Simulation summary

formula  symmetry  system  expt.  method  remark  maximum zone-center phonon frequency (no LO-TO splitting) [cm-1]
ordered GaP0.4Sb0.6  R3m  -  -  r2SCAN  without LO-TO splitting  352
GaAl2BN4  Pm  -  -  optPBE-vdW  without LO-TO splitting  870
Au3In4  R-3m  -  -  MACE-MPA-0 (machine-learned potential)  without LO-TO splitting  124
rock-salt MgO  -  uniaxial strain ε = -0.8% along [110]  unstrained MgO (rocksalt, Fm-3m): highest zone-centre phonon 396 cm⁻¹ (single crystal, 300 K, infrared spectroscopic ellipsometry)  PBEsol  without LO-TO splitting  400
LaZrAg2Sb2  P-3m1  -  -  SevenNet-0 (machine-learned potential)  without LO-TO splitting  156
ScRh2Si2  I4/mmm  -  -  vdW-DF2  without LO-TO splitting  467
VPd2  Immm  -0.8% uniaxial strain along [001]  -  PET-MAD-S 1.6 (machine-learned potential)  without LO-TO splitting  231
RbNa2SbO4  I-42m  -  -  PBEsol  without LO-TO splitting  707
Ca2RhAgN  P4/mmm  -  -  SG4  without LO-TO splitting  801
antiperovskite Ni3ZnC  -  -  -  r2SCAN  has imaginary modes; without LO-TO splitting  600
BaIrGe  P4/nmm  +3% biaxial strain in the (001) plane, other dimensions held  -  SevenNet-0 (machine-learned potential)  without LO-TO splitting  225
Ta2NbSiC4  P3m1  -  -  PET-OMat-S (machine-learned potential)  without LO-TO splitting  702
BaAg2Se2  P-3m1  -  -  PBEsol  without LO-TO splitting  163
Sr3Al2O6  I4/mmm  -  -  r2SCAN  without LO-TO splitting  739
Lu2TiO5  Cmcm  -  -  r2SCAN  has imaginary modes; without LO-TO splitting  758
Mn2CoSn  F-43m  +2.4% axial strain along [111] at fixed cross-section  -  PBEsol  doubtful; without LO-TO splitting  239
CdI2-type VI2  P-3m1  -3% uniaxial strain along [1-100]  -  MACE-MPA-0+D3(BJ) (machine-learned potential)  without LO-TO splitting  218
BaThBr6  Pmma  -  -  r2SCAN+rVV10  without LO-TO splitting  174
Al4N3P  Amm2  -  -  PBEsol  without LO-TO splitting  662
Ag2ZrCl6  R-3  ε_biax = +2% in the (0001) plane, all other strains zero  -  PET-MAD-S 1.6+D3(BJ) (machine-learned potential)  without LO-TO splitting  316
Ca2MgAsSb  Cmc21  at 2 GPa  -  r2SCAN  without LO-TO splitting  295
Ti2TaGeSi5  C2  -  -  PET-MAD-S 1.6 (machine-learned potential)  without LO-TO splitting  374
IrCu2  C2/m  -  -  r2SCAN  without LO-TO splitting  246
Na2Ag2TiSe4  C222  -  -  MACE-MPA-0 (machine-learned potential)  without LO-TO splitting  288